Computed values

Calculations on monoclinic LiBeAsO3 (space group P21, monoclinic) with HSE06 yield an energy of formation of -2.01 eV per atom.

With r2SCAN+rVV10, we obtain for LaLuGe (space group P4/nmm) an energy of formation of -0.75 eV per atom.

Calculations on orthorhombic YTaO4 (space group Cmc21, orthorhombic) with r²SCAN yield an energy of formation of -3.47 eV per atom. As measured, YTaO4 (M' monoclinic, P2/c) has a formation enthalpy of -2067 kJ/mol, or -3.571 eV/atom (powder, 298 K, oxide melt solution calorimetry with literature oxide enthalpies).

With PBE, we obtain for tetragonal BaAu (space group I41/amd, tetragonal) an energy of formation of -0.73 eV per atom.

With r²SCAN, we obtain for rhombohedral Ca3FeIrO6 (space group R-3c, rhombohedral) an energy of formation of -2.32 eV per atom.

Calculations on monoclinic Sn2SiSe4 (space group Pc, monoclinic) with r2SCANh yield an energy of formation of -0.46 eV per atom.

Calculations on tetragonal Pa2Rh2In (space group P4/mbm, tetragonal) with r²SCAN yield an energy of formation of -0.79 eV per atom.

With HSE06+D3, we obtain for orthorhombic CuSbSeBr2 (space group Pnma, orthorhombic) an energy of formation of -0.43 eV per atom.

Calculations on trigonal BeZn2S3 (space group P3m1, trigonal) with PET-OMAD-S (machine-learned potential) yield an energy of formation of -0.88 eV per atom.

With r²SCAN, we obtain for TlHgTaF6 (space group F-43m) an energy of formation of -2.80 eV per atom.

Calculations on orthorhombic CrS2 (space group Pnnm, orthorhombic) with PBE yield an energy of formation of -0.59 eV per atom.

Calculations on TiAu2 (space group Cmcm) with r²SCAN yield an energy of formation of -0.49 eV per atom.

With r2SCAN+rVV10, we obtain for pyrite-type MnSe2 an energy of formation of -0.64 eV per atom. Experiment gives MnSe2 (Pa-3) a formation enthalpy of -0.578 eV/atom.

Calculations on GdPd2Cd (space group Fm-3m) with r²SCAN yield an energy of formation of -0.70 eV per atom.

Calculations on monoclinic CrVO3(OH) (space group Pm, monoclinic) with r2SCAN+U+rVV10 yield an energy of formation of -2.14 eV per atom.

Calculations on wurtzite AlAs (space group P63mc) with PBEsol yield an energy of formation of -0.43 eV per atom. When AlAs (F-43m) is measured, the formation enthalpy is -27.8 kcal/mol, or -0.603 eV/atom (298 K).